DFT results

| crystal | symmetry | system | theory | remark | result | lab value |
|---|---|---|---|---|---|---|
| La2(CN2)NBr | Cmmm | - | r²SCAN | - | electron mass (along c) 0.84 m_e; electron mass (along a) 0.97 m_e; electron mass (along b) 1.1 m_e | - |
| NaMnVSe3 | P2_1/m | - | r²SCAN | - | mean electron effective mass 3.30 m_e | - |
| Ni6AgAl | P4/mmm | - | r²SCAN | - | net magnetic moment 0.36 μB/atom | - |
| In2TeSe | R3m | - | r²SCAN | - | volume 34.1 Å³/atom | - |
| zinc-blende magnesium sulphide | - | - | HSE | without LO-TO splitting | highest zone-center phonon frequency 334 cm-1 | MgS (Fm-3m): highest zone-centre phonon 240 cm⁻¹ (infrared spectroscopy) |
| K2Cd2PoO6 | C2/m | - | r²SCAN | - | distance to the next valence band 0.07 eV | - |
| rhombohedral RbHoO2(0001) on 6H silicon carbide (0001)B | - | - | r²SCAN+rVV10 with HSE06 band edges | 4f levels left out | valence offset (film less substrate) 0.551 eV; conduction offset (film less substrate) 2.70 eV | - |
| CuAlGeS4 | I-4 | F on S's site | r²SCAN with HSE06 band edges | - | unpaired electrons (charge +1) 0.00; unpaired electrons (charge 0) 1; unpaired electrons (charge -1) 0.00 | - |
| TiPd12In3 | P4/mmm | - | r²SCAN | - | unscreened plasma energy of free electrons 3.58 eV; least unscreened plasma energy over polarisations 2.25 eV; plasmonic quality −ε1/ε2 at 633 nm 0.39; sunlight absorbed by an opaque piece 36 %; daylight through a 10 nm film 18 %; width of hyperbolic range 0.00 eV | - |
| CoAs2O6 | P-31m | - | r²SCAN+U | - | quadrupole coupling size (As) 15.5 MHz; highest NQR line (As) 7.77 MHz; field gradient Vzz (O) -13.2 ×10²¹ V/m²; field gradient's asymmetry (O) 0.49; quadrupole coupling size (O) 8.20 MHz; highest NQR line (O) 2.36 MHz | - |
| BaB2S6 | Cmce | at 300 K | r²SCAN | - | median speed (heat carriers along the best direction) 1.7 km/s; median lifetime (heat carriers along the best direction) 3.4 ps | - |
| MgPt4Zn8 | I4/mmm | - | r²SCAN | - | states at the Fermi level per eV per atom of its element (Pt 5d) 0.19; states at the Fermi level per eV per atom of its element (Zn 3d) 0.007 | - |
| Sr2Ho3Te6 | C2/m | (10-1) surface | r²SCAN | - | adsorption energy of whole H2O in r2SCAN -0.91 eV | - |
| RbAgAuBr6 | P1 | - | r²SCAN+rVV10 | - | effective density of valence states at 300 K 2e+20 per cm³; distance to the next valence band of its spin 0.42 eV; distance to the valence top of the other spin 0.40 eV | - |
| Pb2Ti3O8 | C2/m | - | r²SCAN+rVV10 and r²SCAN | - | electron Frohlich coupling 2.88; electron polaron binding 202 meV; electron polaron mass 3.0 m_e; hole Frohlich coupling 1.92; hole polaron binding 136 meV; hole polaron mass 1.0 m_e | - |
| Sr2SnBiP | P2_1/m | - | HSE06 + SOC | - | undoped Seebeck coefficient (third, 300 K) -96 μV/K; undoped Seebeck coefficient (third, 600 K) -69 μV/K; undoped Seebeck coefficient (third, 900 K) -68 μV/K | - |
| EuMnSbF | P4/nmm | - | r²SCAN | - | field gradient Vzz (Eu) 6.06 ×10²¹ V/m²; field gradient's asymmetry (Eu) 0.22; quadrupole coupling size (Eu) 132 MHz; highest NQR line (Eu) 39.3 MHz; field gradient Vzz (Mn) 0.77 ×10²¹ V/m²; field gradient's asymmetry (Mn) 0.32 | - |
| Hf4ZrSe10 | C2/m | nanosheet, number of layers: 2 | DFT-LDA | - | surface electron affinity 5.38 eV | - |
| NiGeAs | Pmn2_1 | - | r²SCAN | - | plasma frequency 3.90 eV; rms Fermi velocity 7.15 ×10⁵ m/s; resistivity times mean free path 23.9 ×10⁻¹⁶ Ω m²; lowest plasma frequency 2.40 eV; highest plasma frequency 5.75 eV; resistivity times mean free path along best axis 11.4 ×10⁻¹⁶ Ω m² | - |
| Ca3La2N4 | Cm | - | r²SCAN | - | net magnetic moment 0.00 μB/atom | - |
| Ti4GeAsN2 | P-6m2 | - | r²SCAN | - | elastic constant (C11) 280 GPa; elastic constant (C12) 117 GPa; elastic constant (C13) 130 GPa; elastic constant (C33) 336 GPa; elastic constant (C44) 142 GPa | - |
| scheelite thulium vanadate | - | (001) face, 5.5 Å thin film | N12 | - | net magnetic moment 0.33 μB/atom | - |
| ThRhSb | F-43m | - | r²SCAN+rVV10 | - | bulk modulus 124 GPa | - |
| GaAl2N3 | Cc | Mg on Ga's site, in the growth that favours it most | r²SCAN with HSE06 band edges | further charges may be stable | formation energy with Fermi level at valence band top (charge 0) 2.14 eV; formation energy with Fermi level at valence band top (charge -1) 3.13 eV | - |